zinc-blende AlAs: theory against experiment

### Melting point
| source | value | notes |
|---|---|---|
| DFT (r2SCAN) | 1952 K | calculated |
| measured | 2013 K | CRC Handbook value |
| measured | 2010 K | zincblende |
| measured | 1700 °C, or 1973 K | sphalerite |
| measured | 1750 °C, or 2023 K | zincblende, 300 K |

### Lattice thermal conductivity at 300 K
| source | value | notes |
|---|---|---|
| PET-OMAD-S (machine-learned potential) | 64.51 W/(m K) | calculated |
| Boltzmann equation in the hybrid HSE06 | 98.08 W/(m K) | calculated |
| PET-MAD-S 1.6 (machine-learned potential) | 90.17 W/(m K) | calculated |
| Boltzmann equation in r2SCAN+rVV10 | 100.2 W/(m K) | calculated |
| Boltzmann equation in the hybrid HSE06, by the Boltzmann equation in HSE06 | 97.84 W/(m K) | calculated |
| Boltzmann equation in r2SCAN | 101.9 W/(m K) | calculated |
| Slack's formula on r2SCAN's elastic constants | 27.9 W/(m K) | calculated |
| PET-OMAD-S+D3(BJ) (machine-learned potential) | 66.56 W/(m K) | calculated |
| PET-MAD-S 1.6+D3(BJ) (machine-learned potential) | 90.76 W/(m K) | calculated |
| DFT (r2SCAN) | 101.5 W/(m K) | calculated |
| PET-OMat-S (machine-learned potential) | 72.51 W/(m K) | calculated |
| PET-OMat-S+D3(BJ) (machine-learned potential) | 76.05 W/(m K) | calculated |
| DFT (PBEsol) | 73.4 W/(m K) | calculated |
| measured | 84 W/(m K) | thermal conductivity, bulk, approximate value |

### TO phonon
| source | value | notes |
|---|---|---|
| vdW-DF2 | 329 cm⁻¹ | calculated |
| r2SCAN+rVV10 | 360 cm⁻¹ | calculated |
| optB86b-vdW | 351 cm⁻¹ | calculated |
| vdW-DF-cx | 352 cm⁻¹ | calculated |
| DFT (r2SCAN) | 358 cm⁻¹ | calculated |
| PBE0 | 362 cm⁻¹ | calculated |
| hybrid DFT (HSE06) | 361 cm⁻¹ | calculated |
| OFR2 | 356 cm⁻¹ | calculated |
| optB88-vdW | 348 cm⁻¹ | calculated |
| AM05 | 351 cm⁻¹ | calculated |
| r2SCAN+D3 | 363 cm⁻¹ | calculated |
| DFT (PBE) | 346 cm⁻¹ | calculated |
| HSE06+D3 | 376 cm⁻¹ | calculated |
| PBE+D3 | 359 cm⁻¹ | calculated |
| measured | 362 cm⁻¹ | zincblende, 298 K |

### Formation energy
| source | value | notes |
|---|---|---|
| BEEF-vdW, with its ensemble's spread | -0.495 eV/atom | calculated |
| DFT-LDA | -0.472 eV/atom | calculated |
| vdW-DF3-opt2 | -0.522 eV/atom | calculated |
| PW91 | -0.529 eV/atom | calculated |
| r2SCAN+D3(BJ) | -0.606 eV/atom | calculated |
| r2SCAN+rVV10 | -0.608 eV/atom | calculated |
| BLYP | -0.685 eV/atom | calculated |
| PET-MAD-S 1.6+D3(BJ) (machine-learned potential) | -0.598 eV/atom | calculated |
| DFT (PBE) | -0.489 eV/atom | calculated |
| DFT (PBEsol) | -0.436 eV/atom | calculated |
| optB88-vdW | -0.622 eV/atom | calculated |
| hybrid DFT (HSE06) | -0.615 eV/atom | calculated |
| SCAN | -0.606 eV/atom | calculated |
| PET-MAD (a learned potential that was trained on r2SCAN), at its own relaxed structure and not DFT's | -0.613 eV/atom | calculated |
| measured | -27.8 kcal/mol, or -0.603 eV/atom | formation enthalpy, 298 K |
| measured | -28 kcal/mol, or -0.607 eV/atom | formation enthalpy |

### Debye temperature
| source | value | notes |
|---|---|---|
| HSEsol | 402 K | calculated |
| BEEF-vdW | 387 K | calculated |
| DFT (r2SCAN) | 406 K | calculated |
| DFT (PBE) | 384 K | calculated |
| LAK | 417 K | calculated |
| MS2 | 404 K | calculated |
| DFT (PBEsol) | 381.1 K | calculated |
| PET-OMat-S+D3(BJ) (machine-learned potential) | 381.6 K | calculated |
| DFT-LDA | 387.6 K | calculated |
| hybrid DFT (HSE06) | 405 K | calculated |
| TPSS | 388.5 K | calculated |
| r2SCAN+D4 | 404 K | calculated |
| RPBE | 381 K | calculated |
| PBE0 | 406 K | calculated |
| measured | 417 K | cubic, 300 K |

### Thermal expansion at 300 K
| source | value | notes |
|---|---|---|
| first-order quasi-harmonic phonons in HSE06 (with r2SCAN's k-mesh correction) | 4 10⁻⁶/K | calculated |
| DFT (r2SCAN) | 4.5 10⁻⁶/K | calculated |
| DFT (PBEsol) | 3.894 10⁻⁶/K | calculated |
| DFT-LDA | 3.761 10⁻⁶/K | calculated |
| PET-OMAD-S (machine-learned potential) | 3.91 10⁻⁶/K | calculated |
| fully quasi-harmonic phonons in HSE06 (with r2SCAN's k-mesh correction) | 4.1 10⁻⁶/K | calculated |
| r2SCAN+rVV10, quasi-harmonic to first order | 4.2 10⁻⁶/K | calculated |
| r2SCAN+rVV10 | 4.3 10⁻⁶/K | calculated |
| DFT (PBE) | 4.754 10⁻⁶/K | calculated |
| r2SCAN, quasi-harmonic to first order | 4.5 10⁻⁶/K | calculated |
| a learned potential, quasi-harmonic to first order, on a structure that the potential relaxed and DFT didn't | 4 10⁻⁶/K | calculated |
| measured | 5.2 10⁻⁶/K | sphalerite, 300 to 1100 K, mean, from lattice parameter data |

### Electronic dielectric constant
| source | value | notes |
|---|---|---|
| DFT (r2SCAN) | 8.2 | calculated |
| hybrid DFT (HSE06) | 8.16 | calculated |
| HSEsol | 8.2 | calculated |
| r2SCAN+D4 | 8.173 | calculated |
| PBE0 | 8.03 | calculated |
| DFT-LDA | 9.545 | calculated |
| BLYP | 9.47 | calculated |
| PBE+D3(BJ) | 9.379 | calculated |
| DFT (PBE) | 9.54 | calculated |
| RPBE+D4 | 9.042 | calculated |
| PBEsol+D3(BJ) | 9.593 | calculated |
| revPBE | 9.42 | calculated |
| DFT (PBEsol) | 9.565 | calculated |
| B3LYP | 8.1 | calculated |
| measured | 8.16 | 300 K |
| measured | 8.18 | zincblende |
| measured | 8.2 | zinc-blende |

### Poisson's ratio
| source | value | notes |
|---|---|---|
| r2SCAN+D3 | 0.257 | calculated |
| vdW-DF2 | 0.218 | calculated |
| PBE0 | 0.254 | calculated |
| DFT (PBEsol) | 0.269 | calculated |
| PBE+D3 | 0.259 | calculated |
| GFN1-xTB (tight binding) | 0.319 | calculated |
| vdW-DF3-opt2 | 0.254 | calculated |
| optB86b-vdW | 0.257 | calculated |
| DFT-LDA | 0.27 | calculated |
| MACE-MPA-0+D3(BJ) (machine-learned potential) | 0.329 | calculated |
| DFT (r2SCAN) | 0.253 | calculated |
| hybrid DFT (HSE06) | 0.253 | calculated |
| HSE06+D3 | 0.268 | calculated |
| DFT (PBE) | 0.252 | calculated |
| measured | 0.3 | zincblende |
| measured | 0.26 | zincblende |

### Entropy at 300 K
| source | value | notes |
|---|---|---|
| PET-OMAD-S (machine-learned potential) | 56.24 J/(K mol AlAs) | calculated |
| DFT (PBE) | 55.48 J/(K mol AlAs) | calculated |
| DFT-LDA | 54.68 J/(K mol AlAs) | calculated |
| DFT (PBEsol) | 55.32 J/(K mol AlAs) | calculated |
| DFT (r2SCAN) | 53.04 J/(K mol AlAs) | calculated |
| measured | 60.2 J/(mol K) | standard entropy, cubic, 298 K |
| measured | 60.25 J/(mol K) | standard entropy, 298.15 K |

### Electron mass
| source | value | notes |
|---|---|---|
| AM05 | 0.315 m_e | calculated |
| SCAN | 0.313 m_e | calculated |
| PBE+D3(BJ) | 0.315 m_e | calculated |
| DFT (r2SCAN) | 0.314 m_e | calculated |
| PBEsol+D3 | 0.303 m_e | calculated |
| DFT (PBE) | 0.324 m_e | calculated |
| PBE+D3 | 0.319 m_e | calculated |
| revPBE | 0.318 m_e | calculated |
| RPBE | 0.328 m_e | calculated |
| DFT (PBEsol) | 0.309 m_e | calculated |
| mBJ | 0.359 m_e | calculated |
| TASK | 0.308 m_e | calculated |
| MS2 | 0.32 m_e | calculated |
| DFT-LDA | 0.312 m_e | calculated |
| measured | 0.71 m_e | low temperature |
| measured | 0.34 m_e | 300 K, density-of-states, per valley |
| measured | 0.35 m_e | zincblende, 300 K |